DFT results

[HSEsol] 1T-iron(II) iodide: spin moment at the Fe site = 3.62 μ_B; vs measured: ordered moment = 3.7 μB (for Fe)
[PBE0] tetragonal Fe2Ge3 (P-4c2, No. 116): spin moment at the Fe site = 2.69 μ_B
[PBE+U] orthorhombic iron oxychloride (FeOCl) (Pmmn, No. 59): spin moment at the Fe site = 3.79 μ_B
[GGA-PBEsol] Fe3Si (Fm-3m): spin moment at the Fe site = 2.46 μ_B; vs measured: ordered moment = 2.2 μB (DO3, for Fe, Fe [B] site, 8 Fe neighbours)
[GGA-PBEsol] CuFeS2 (I-42d): spin moment at the Fe site = 2.66 μ_B; vs measured: ordered moment = 3.9 μB (chalcopyrite, for Fe)
[r2SCAN+D4] double perovskite cesium sodium iron chloride: spin moment at the Fe site = 4.00 μ_B; vs measured: ordered moment = 3.4 μB (for Fe, 1.5 K, neutron powder diffraction)